Calculated properties

At the DFT-r2SCAN level, C-doped NiSi(010)/Si(001) interface (C on Si site) (1.69×10¹⁴ atoms/cm²) (remark: another sort of site lies lower; an idealized interface; this method failed its lab check) shows an energy on the Si site in the first atomic layer of NiSi relative to the main interface site of 0.00 eV, an energy at the Ni site in bulk NiSi relative to the main interface site of 1.50 eV and an energy at the Si site in bulk NiSi relative to the main interface site of 2.59 eV. At the DFT-r2SCAN level, KTbP₄O₁₂ (space group P2₁, No. 4) (remark: signs depend on the cell's orientation) shows a Pockels coefficient r61 of -0.06 pm/V and a Pockels coefficient r63 of 0.03 pm/V. According to r2SCAN+U, Ba₄YCo₃O₁₂ (space group Cm, No. 8) has a ΔE_hull of 19 meV atom⁻¹ and a crystallographic density Dx of 6.17 g/cc. According to r2SCAN+rVV10, amorphous Zn37Al36Si27 oxide (remark: a learned potential made the glass) has a dens. of 3.578 g/cc, a Young's modulus of 94.935 GPa, a cation coordination number (mean) of 4.205, a mean bond length of 1.826 angstrom and an energy of formation from the elements of -2.625 eV per atom. According to r2SCAN+rVV10 shifted to the HSE06 gap, BaErCuSe3 (space group Cmcm) has a n∞ of 2.56, a clamped-ion dielectric permittivity ε(∞) of 6.55, an index of refraction at 589 nm of 2.76, a long-wavelength Δn of 0.073, a Δn(589 nm) of 0.090 and a photon energy at which the direct absorption coefficient reaches 1 μm⁻¹ of 2.50 eV. According to SCAN, Mg₂VSb₃ (space group Cmc2₁, No. 36) (keeping the Mg₂PSb₃ lattice) has a net magnetic moment μ of 0.39 μB/atom. At the PET-OMat-S (machine-learned potential) level, TaGe2 (space group I4/mmm) shows a volume per atom of 16.5 Å3/atom. Experiment gives TaGe2 (P6222) a volume of 15.79 Å³/atom (diffraction). At the DFT-r2SCAN level, Y4NSe2S (space group P2/m) shows a stiffness matrix element C44 of 77.6 GPa, a stiffness matrix element C55 of 70.0 GPa, a stiffness matrix element C66 of 68.0 GPa, a stiffness matrix element C15 of -20.4 GPa, a stiffness matrix element C25 of 22.8 GPa and a stiffness matrix element C35 of -0.7 GPa. According to SOGGA, Pd₂AuAl (space group P4/mmm, No. 123) has a density of electronic states g(E) within roughly 0.2 eV on either side of the Fermi level of 0.316 states/eV per atom, an average Fermi velocity of 8.203 10⁵ m/s, an arithmetic mean of the Voigt and Reuss shear moduli of 57.06 GPa, a polycrystalline Young's modulus (Hill) of 155.4 GPa, a C11 of 249.1 GPa and a C12 of 140.1 GPa. At the r2SCAN+DMFT at 600 K with a fixed double counting level, CoOs₃ (space group P-6m2, No. 187) (double counting: fixed, kelvin: 600) shows a spectral weight on magnetic ions normalised to the total at the poorer edge of the DMFT energy gap, assigned 0 if there is no gap or a broad band sets it of 0.00 %. At the DFT-r2SCAN level, interstitial O in CaCo₃As₈O₁₆ (space group P2/m, No. 10) shows an E_bind (single O interstitial) of 1.00 eV, a relaxation volume of one O interstitial of 2.8 Å^3, a Δμ_tot of the cell upon incorporation of a single O atom of 0.00 μ_B and an absolute value of the volume change upon addition of a single oxygen atom of 2.8 Å^3. According to r2SCAN+SOC, Li4CrTaO6 (space group C2) has a m_orb(Cr) for M ∥ b of -0.024 μ_B.